HLE16 run on KGaAsH (space group P3m1) finished: conduction-band effective mass = 0.13 m₀
r²SCAN+rVV10 run on PdSe2I(100) (space group Pmma) finished: vacuum work function = 5.5 eV
r²SCAN+rVV10 run on Be2PoTe (space group P-4m2), (100) surface finished: specific surface energy = 0.5 J m-2
r2SCAN run on LaTeF (space group P-6m2) finished: electron Fröhlich coupling constant = 1.05, electron polaron binding energy = 30 meV, polaron-renormalized electron effective mass = 0.37 m₀, hole Fröhlich coupling constant = 1.59, polaronic binding energy of a hole = 46 meV, polaron-renormalized hole effective mass = 1.2 m₀
SOGGA11-X run on CuHg2GaSe4 (space group Aem2) finished: calculated bandgap energy = 2.2 eV
r²SCAN+rVV10 run on orthorhombic Ta3N5(001) with a trigonal La2O2S(0001) overlayer finished: work of separation (WoS) = 1.60 J m-2, closest atomic contact across the interface = 2.03 angstrom, potential step due to the interface dipole = -0.552 eV
HISS run on Fe5Co2Pt (space group R3m) finished: average DOS within approximately ±0.2 eV of the Fermi level = 0.305 states/eV per atom, DOS spin polarization near E_F = -28.73 %, maximum local spin moment = 3.333 μB
HSE06 with spin–orbit coupling run on Ba7SrTi8O24 (space group I4mm), electron transport finished: S at carrier concentration 1e+18 cm⁻³ and T = 600 K = -614 μV/K, S at carrier concentration 1e+19 cm⁻³ and T = 600 K = -416 μV/K, S at carrier concentration 1e+20 cm⁻³ and T = 600 K = -225 μV/K, S at carrier concentration 1e+21 cm⁻³ and T = 600 K = -65 μV/K
r2SCAN run on Na2ScIrO6 (space group I4/m) finished: V/N = 12 Å³/atom
r2SCAN run on CeCuOSe (space group P4/nmm) finished: effective mass of conduction electrons within the a–b plane = 0.81 m₀, effective electron mass in the c direction = 37 m₀
HSE06+D3(BJ) run on C4H10Br2CuN10 (space group P-1) finished: V/N = 11 Å³/atom; vs observed: volume 11.06 Å³/atom (295 K, diffraction)
MS-B86bl run on ZrPtNiZn (space group I-4m2) finished: V/N = 15 Å³/atom
r2SCAN run on Sc4GeTe3 (space group Cmmm) finished: Fermi-level density of states g(E_F) in the presence of SOC = 0.49 per eV per atom
r²SCAN+U run on ZnIn2CrO6 (space group P1) finished: formation energy relative to the convex hull = 93 meV/atom, density = 6.54 g/cm3
r2SCAN run on Ba2NiRhGa6 (space group R-3m) finished: enthalpy of formation = -0.5 eV atom⁻¹
r²SCAN+U run on Ni2Mo3O8 (space group P63mc) finished: specific heat capacity at 300 K = 0.449 kJ/(kg K)
r2SCAN run on LiPaNi4 (space group F-43m) finished: N(E_F) = 0.27 per eV per atom
r2SCAN run on Ag5TeO5 (space group C2/m) finished: closest Te–O contact distance = 1.92 angstrom, closest Ag–O contact distance = 2.18 angstrom
r²SCAN on a learned potential's paths run on Cu3Nb2O8 (space group P-1), Cu migration by the vacancy mechanism, charge: 2, path: the easiest that leads in all three directions finished: migration energy for three-dimensional diffusion = 1.26 eV
r2SCAN run on Mg3Ga9O16 (space group P-4m2) finished: shear modulus μ = 79 GPa, elastic modulus (E) = 208 GPa
PBE0 run on beta-silicon nitride, P_Si–Vac_Si center (remark: the host may rearrange around P_Si–v_Si(-1); the host may rearrange around P_Si–v_Si(-2); P_Si–v_Si can rearrange into a lower defect) finished: trap level E_t − E_v (1-/2-) = 3.14 eV
r²SCAN+rVV10 with HSE06 band edges run on CuHgSeBr (space group Pmma), point defect H_i finished: trap level E_t − E_v (1+/0) = 0.45 eV, trap depth E_c − E_t (1+/0) = 1.37 eV, trap level E_t − E_v (0/1-) = 1.26 eV, trap depth E_c − E_t (0/1-) = 0.56 eV
GFN1-xTB (tight binding) run on TiGe3C4 (space group R3m) finished: conduction-band effective mass = 2.60 m₀
r²SCAN+rVV10 run on sodium tetrahydroxyborate (space group P21/c) finished: conduction-band effective mass = 0.56 m₀
r2SCAN run on SmMnSi2 (space group Cmcm) finished: manganese electric field gradient (V_zz) = 0.95 ×10²¹ V/m², EFG asymmetry (Mn) = 0.36, Mn NQCC (absolute value) = 7.59 MHz, position of the highest-frequency peak in the manganese NQR spectrum = 2.22 MHz
r2SCAN run on ZrTaN (space group P4/nmm) finished: a-axis length = 3.340 angstrom, length of lattice vector c = 7.782 angstrom, density = 10.95 g/cm3, mean nearest-neighbor separation = 2.146 angstrom, avg. distance from Zr to its 5 NNs = 2.333 angstrom
HSE06 run on Cs2La2ZnCdTe6 (space group Amm2) finished: calculated direct band gap = 2.412 eV
HSE06 run on RbH2PO2 (space group Pnma), (210) surface, ending in H over O, from the bulk band edges finished: surface IP = 7.1 eV
r2SCAN run on AgZnCr4Se8 (space group F-43m), neutral Cr vacancy, Cr-rich finished: ΔE_f = 4.2 eV
r2SCAN run on SrCaZn (space group P4/nmm) finished: softest optical mode frequency at q = 0 (negative if unstable) = 62.34 cm^-1
r2SCAN run on Sc5ZrRh4 (space group P4/mmm) finished: magnetic moment per atom = 0.0 μB/atom
PBEsol run on CdMgZnS3 (space group Cc) finished: average high-frequency dielectric constant = 5.412, static refractive index n(0) averaged over directions = 2.326